{"compound": "triclinic Y4Th3O12", "space_group": "P1, no. 1", "method": "DFT-r2SCAN", "calculated electronic band gap [eV]": 4.25}
{"compound": "Zr2NbC", "space_group": "P63/mmc", "method": "DFT-r2SCAN", "atomic volume [Å³/atom]": 17.5}
{"compound": "monoclinic Na3Mg2SbO6", "space_group": "C2/m, no. 12", "method": "DFT-r2SCAN", "atomic volume [Å³/atom]": 11.0}
{"compound": "tetragonal NaInTe2", "space_group": "I4/mcm, no. 140", "method": "HSE06 with spin-orbit coupling", "calculated electronic band gap [eV]": 1.28}
{"compound": "hexagonal InGe2Br4F3", "space_group": "P-6m2, no. 187", "method": "rev-vdW-DF2", "E_f [eV atom⁻¹]": -1.18}
{"compound": "cubic Ca3NiO4", "space_group": "Pm-3m, no. 221", "method": "DFT-PBE", "ρ [g/cm3]": 3.90, "energy relative to the most stable decomposition products [meV atom⁻¹]": 146, "cohesion energy [eV atom⁻¹]": 5.15}
{"compound": "tetragonal Mn4FeIr3H", "space_group": "P4/mmm, no. 123", "method": "DFT-r2SCAN", "net magnetic moment μ [μB/atom]": 0.25}
{"compound": "orthorhombic ZrPbPBr", "space_group": "Pmn21, no. 31", "system": "isolated sheet, 1 layer thick", "method": "optB88-vdW", "cleaving energy [J/m^2]": 0.39}
{"compound": "InSb", "method": "CHGNet 0.3.0 (machine-learned potential)", "max. Γ phonon freq. (computed cell) [cm-1]": 104.7}
{"compound": "AlSb", "system": "+1.5% [110] uniaxial strain", "method": "DFT-PBEsol", "atomic volume [Å³/atom]": 29.4, "observed": "unstrained AlSb (F-43m): volume = 28.86 Å³/atom (diffraction)"}
{"compound": "rock-salt MgS", "system": "[110], [001] shear strain component = +3%", "method": "DFT-PBEsol", "Hill-averaged shear modulus GH [GPa]": 54.90, "isotropic Young's modulus in the Voigt–Reuss–Hill (VRH) scheme [GPa]": 133.5, "energy relative to the unstrained structure [meV atom⁻¹]": 2.650, "σ_shear [GPa]": 1.625, "Poisson's ratio (Hill)": 0.216}
{"compound": "SnSSe", "space_group": "P-3m1", "system": "sheet, 4 layers", "method": "MACE-MPA-0+D3(BJ) (machine-learned potential)", "cleaving energy [J/m^2]": 0.40}
{"compound": "rhombohedral Sc3V2Ni15", "space_group": "R-3m, no. 166", "method": "DFT-PBE", "atomic volume [Å³/atom]": 12.1}
{"compound": "ScAuNAs", "space_group": "R3m", "system": "at 3 GPa", "method": "DFT-PBEsol", "N(EF) [states/eV per atom]": 0.555, "mean Fermi speed [10⁵ m/s]": 5.216}
{"compound": "orthorhombic Sb2S3", "space_group": "Pnma, no. 62", "system": "isolated sheet, 2-layer slab", "method": "DFT (LDA)", "cleaving energy [J/m^2]": 0.46}
{"compound": "monoclinic Pb7HgI16", "space_group": "C2/m, no. 12", "method": "rev-vdW-DF2", "atomic volume [Å³/atom]": 41.9}
{"compound": "rhombohedral Li3Zn", "space_group": "R-3m, no. 166", "method": "DFT-r2SCAN", "atomic volume [Å³/atom]": 16.5}
{"compound": "rhombohedral CdGaSbS", "space_group": "R3m, no. 160", "method": "r2SCAN+rVV10", "static dielectric constant κ": 12.2}
{"compound": "rhombohedral Sn2P2S6", "space_group": "R-3, no. 148", "method": "DFT-HSE06", "calculated electronic band gap [eV]": 2.09}
{"compound": "LiVB4", "space_group": "P6/mmm", "method": "DFT-r2SCAN", "ρ [g/cm3]": 3.31, "energy relative to the most stable decomposition products [meV atom⁻¹]": 34, "cohesion energy [eV atom⁻¹]": 5.67, "electronic DOS g(EF) [per eV per atom]": 0.14}
{"compound": "hexagonal PdH", "space_group": "P63mc, no. 186", "method": "anisotropic Eliashberg theory in PBEsol", "superconducting critical temperature Tc (anisotropic Migdal–Eliashberg) [K]": 5.4, "observed": "PdH (phase not stated): superconducting temperature = 8.8 K (stoichiometric, zero pressure)"}
{"compound": "orthorhombic BaCl2", "space_group": "Pnma, no. 62", "system": "(001)-plane biaxial strain: -2.4%", "method": "DFT-PBEsol", "unit-cell parameter a [Å]": 7.575, "b [Å]": 4.563, "c lattice constant [Å]": 9.526, "ρ [g/cm3]": 4.201, "⟨dNN⟩ [Å]": 3.068, "minimum first-shell distance around Ba [Å]": 3.025, "observed": "BaCl2 (Pnma): a = 7.878, b = 4.731, c = 9.415 Å (diffraction, on the paper's own axes); unstrained BaCl2 (α, Pnma): density = 3.86 g/cm³"}
{"compound": "tetragonal CaEuSi2N4", "space_group": "I-4, no. 82", "method": "DFT-r2SCAN", "incompressibility [GPa]": 149}
{"compound": "hexagonal SiC", "space_group": "P-6m2, no. 187", "system": "(0001)-plane biaxial strain: -1.5%", "method": "rev-vdW-DF2", "remark": "without LO-TO splitting", "highest-frequency Γ mode without LO–TO splitting [cm-1]": 1057, "observed": "unstrained SiC (3-layer polytype, F-43m): highest zone-centre phonon = 795 cm⁻¹ (Raman)"}